DFT results

According to HSE06, HfGeO4 in I41/amd, #141 has a calculated band gap of 6.26 eV. At the r2SCAN+rVV10 level, PoS2 in C2/m, #12 shows an E_above_hull of 11 meV atom⁻¹, an E_coh per atom of 2.86 eV/atom, a density of 5.61 g/cm³ and a formation energy per atom including spin-orbit coupling of 0.003 eV/atom. According to r2SCAN, the (100) surface of (NH4)4NbW3O12 in I-4m2 has a surface energy per unit area of 0.75 J m⁻². According to PBEsol, SrHfNiAs2 in I-4m2, #119 (at the lattice parameters of SrTiNiAs2) has a frequency of the lowest Γ-point optical mode (negative values denote imaginary frequencies) of 93.75 1/cm. At the r2SCAN level, NbCoAl2 in P4/mmm shows a product of resistivity and electron mean free path along the least favourable axis of 36.3 ×10⁻¹⁶ Ω m². According to optB86b-vdW, β-PbO in Pbcm, #57 has a frequency of the lowest Γ-point optical mode (negative values denote imaginary frequencies) of 56.59 1/cm. According to r2SCAN+U, Li3V(HPO4)(PO4)(OH) in C2/m has a formation energy of -2.33 eV/atom. At the Boltzmann equation in r2SCAN+rVV10 level, Pb3Ge10Te10S3 in R3 (temperature: 300) shows a r2SCAN BTE lattice thermal conductivity at 300 K, averaged over x, y and z of 0.85 W/mK, a lattice contribution to the thermal conductivity along the least conducting axis at 300 K, calculated by solving the BTE with the r²SCAN functional of 0.59 W/mK, a ratio of κ_L in the most conductive direction to that in the least conductive at 300 K (Boltzmann transport, r²SCAN) of 1.67, a mean phonon Γ/ω at 300 K (r2SCAN BTE) of 3.00 % and a ratio of coherence conductivity κ_c to total lattice thermal conductivity κ_L at 300 K (BTE with the r2SCAN functional) of 24.09 %. According to r2SCAN with HSE06 band edges, a F antisite on the N site in Sr2NF in Fd-3m, #227 (remark: further charges may be stable) has a ZPL (h⁺ capture at q = 0) of 1.64 eV, a relaxation energy E_rel (hole capture, initial charge 0) of 0.47 eV, an average phonon energy ⟨ħω⟩ for hole trapping at a defect of charge 0 of 35 meV, a lower limit of the Huang-Rhys parameter for hole capture at q = 0 of 13.5, a classical barrier ΔE_b for non-radiative hole capture in the 0 charge state of 0.73 eV and a luminescence band maximum for radiative capture of a hole by the defect with charge 0 of 1.17 eV. According to r2SCAN, Ce3NiGe2 in Pnma has a μ_0M_s of 0.31 T and a spin polarisation P(E_F) of 89 %. At the HSE06 level, TiTcCoSn in F-43m shows a calculated smallest direct gap of 0.79 eV. According to HSE06, the (010) surface of RhAsS in Pca21 (ending in S over Rh, from the bulk band edges) has a CBM depth below vacuum of 4.26 eV. At the r2SCAN level, Au3Li in P4/mmm, #123 (at the lattice parameters of Au3Zn) shows a ρλ product along [001] of 9.611 10⁻¹⁶ Ω m². According to HSE06, CeTeCl in P4/nmm, #129 has a calculated band gap of 1.18 eV. At the r2SCAN level, a neutral Mn vacancy in BaMnAsF in P4/nmm, #129 (Mn-rich chemical potentials) shows a defect formation energy without geometry optimisation of 2.69 eV and a change in total magnetic moment of 3 Bohr magnetons. According to r2SCAN+rVV10, LiSc2Zr3Pt4AuPb2Sn3 in I-4m2, #119 has a shear modulus of elasticity of 61 GPa and a Young's modulus (Y) of 158 GPa. At the r2SCAN level, the (010) surface of ZnSiAsP in Cc, #9 (terminated by SiP over ZnAs, from the bulk band edges) shows a CBM depth below vacuum of 3.95 eV. According to r2SCAN+rVV10, Ba3GaSe4Cl in Pnma has a conduction-band density-of-states effective mass of 0.75 mₑ, a N_C (300 K) of 1.6e+19 per cm³, a gap to the next-higher conduction band of 0.02 eV, an effective mass of holes of 1.5 mₑ, a density of states effective mass of holes of 2.5 mₑ and an effective density of states in the valence band at 300 K of 1e+20 per cm³. At the r2SCAN level, NiAs on AlN(000-1) shows a specific interface energy γ_i of 2.00 J m⁻². According to r2SCAN+rVV10 shifted to the HSE06 gap, Nb3Br8 in P-3m1, #164 has a RI (long-wavelength limit) of 2.70, an optical dielectric constant of 7.29, an index of refraction n for 589 nm light of 2.39, a static electronic birefringence of 0.540, a birefringence at a wavelength of 589 nm of 0.049 and a direct optical absorption onset E_onset at 1 μm⁻¹ of 1.25 eV. According to PBEsol, CoRhF6 in R-3 has a C13 of 38.78 GPa, a C33 of 105.0 GPa, a C44 of 57.00 GPa, a maximum site-projected spin moment of 2.828 Bohr magnetons, a polycrystalline Poisson's ratio ν (Hill average) of 0.172 and a polycrystalline longitudinal sound velocity of 4.299 km s⁻¹. At the r2SCAN, harmonic level, La2(CN2)3 in C2/c, #15 shows a lowest Γ-point optical phonon frequency (r2SCAN, negative if imaginary) of 45 1/cm, a max. phonon frequency at q = 0 (r2SCAN, without NAC) of 2083 1/cm, an ω_min at cell-doubling q-points (r2SCAN, negative if imaginary) of 30 1/cm, a r2SCAN most negative phonon frequency (0 if no imaginary modes) of 0 1/cm, a phonon cutoff frequency from r2SCAN of 2117 1/cm and a mean vibrational frequency from the r²SCAN functional of 562 1/cm. In experiments on it, the highest zone-centre phonon is 2029 cm⁻¹ (powder, FT-IR in KBr pellet). At the r2SCAN level, Mg2RhGa in P63/mmc shows a plasma frequency of 5.52 eV, a root-mean-square Fermi velocity of 5.84 ×10⁵ m/s, a ρ_0λ product of 10.7 ×10⁻¹⁶ Ω m², a lowest Drude plasma frequency of 4.07 eV, a max. plasma freq. of 6.12 eV and an electrical resistivity times electron mean free path (ρ·λ) for transport along the best axis of 9.19 ×10⁻¹⁶ Ω m². According to HSE06, CuGaS2 (103)/CuBSe2 (103) (remark: not checked against measurements) has a band offset VBM(CuGaS2) − VBM(CuBSe2) of -0.52 eV and a band offset CBM(CuGaS2) − CBM(CuBSe2) of -0.67 eV.